DFT results

wurtzite cadmium selenide, at 0.5 GPa / PET-MAD-S 1.6+D3(BJ) (machine-learned potential) / volume: 28.1 A^3/atom [experiment: CdSe (P63mc) at ambient pressure: volume = 28.05 Å³/atom (diffraction)]
cesium sodium iodide (Cs3NaI4) (Pm-3m, #221) / PET-OMAD-S (machine-learned potential) / modulus of rigidity (Hill average): 4.58 GPa / VRH Young's modulus: 12.01 GPa / highest Γ-point phonon frequency of the simulation cell: 76.70 cm^-1 / ν_VRH: 0.310 / longitudinal wave speed cL in a polycrystal: 2.108 km s⁻¹ / transverse elastic wave velocity in the polycrystal: 1.107 km s⁻¹